## Ir2B [Fdd2]
r²SCAN results
PDOS(E_F) of iridium 5d orbitals per eV per atom of Ir: 1.13
PDOS(E_F) of boron 2p orbitals per eV per atom of B: 0.12

## Bi2Te [P-3m1]
r²SCAN results
degree of current spin polarization (negative when minority-spin dominated): 0.00 %
minimum plasma frequency over all directions: 10.01 eV
ω_p (maximum over directions): 10.42 eV
ρλ figure of merit: 7.2 10⁻¹⁶ Ω m²
resistivity–mean free path product along the most favorable axis: 7.0 10⁻¹⁶ Ω m²
ρ_0λ along the worst transport axis: 7.3 10⁻¹⁶ Ω m²

## Dy2Cu(SO4)2(TeO3)2 [P-1]
r²SCAN results
vibrational free energy F_vib at T = 50 K: 79 meV/atom
vibrational free energy F_vib at T = 100 K: 77 meV/atom
vibrational free energy F_vib at T = 200 K: 67 meV/atom
vibrational free energy F_vib at T = 298 K: 49 meV/atom
vibrational free energy F_vib at T = 600 K: -37 meV/atom
vibrational free energy F_vib at T = 1000 K: -205 meV/atom

## amorphous Si0.13Sb0.32Te0.55
r2SCAN+rVV10 results
remark: a learned potential made the glass; its conductivities tend to be high
Cahill-Pohl lower limit to the thermal conductivity at room temperature: 0.23 W/(m K)
high-T Cahill-Watson-Pohl minimum thermal conductivity: 0.23 W/(m K)
longitudinal speed of sound: 2.17 km s⁻¹
transverse speed of sound: 1.17 km s⁻¹

## MgTa2O6 [Pbcn]
r²SCAN results
rigidity modulus: 83.8 GPa
Young's modulus (Y): 213 GPa
Poisson's ratio ν: 0.27
ρ_calc: 7.84 g/cm3
B: 155 GPa
A^U: 0.19
observed: MgTa2O6 (P42/mnm): bulk modulus = 205.8 GPa (powder, high-pressure synchrotron X-ray diffraction)

## La2Zn4Ga3Sn [P-4m2]
r²SCAN results
ħω_p: 3.93 eV
rms band velocity at the Fermi level: 6.76 ×10⁵ m/s
product of resistivity and mean free path: 23.9 ×10⁻¹⁶ Ω m²
minimum plasma frequency: 2.83 eV
largest principal value of ω_p: 4.37 eV
ρλ along the most favorable axis: 20.7 ×10⁻¹⁶ Ω m²

## LaPdGa4 (110) [Cmcm], 8.3 Å thick film
PET-OMat-S (machine-learned potential) results
specific surface energy: 0.8 J m⁻²

## SrMg4Pd2 [P4_2/mnm]
r²SCAN results
hyperbolic window width: 0.00 eV
average imaginary part of the interband relative permittivity (800–2500 nm): 35

## CuNbO3 [P2_1/c]
r2SCAN with HSE06 band edges results
n-type doping limit (E_CBM − E_F): 1.12 eV

## Ni7Cu4Si [Pmmm]
r²SCAN results
volume per atom: 11 Å³ per atom

## Bi3SiS6 (110) [Cmc2_1]
r2SCAN+rVV10 results
specific surface energy: 0.1 J m⁻²

## NH4RbBr2 [I41/amd]
r²SCAN results
V_zz at the Rb nucleus: 1.47 ×10²¹ V/m²
η_Q(Rb): 0.00
size of the Rb NMR quadrupolar coupling C_Q: 4.74 MHz
highest nuclear quadrupole resonance frequency of rubidium: 2.37 MHz
V_zz at the N nucleus: -0.26 ×10²¹ V/m²
η_Q(N): 0.00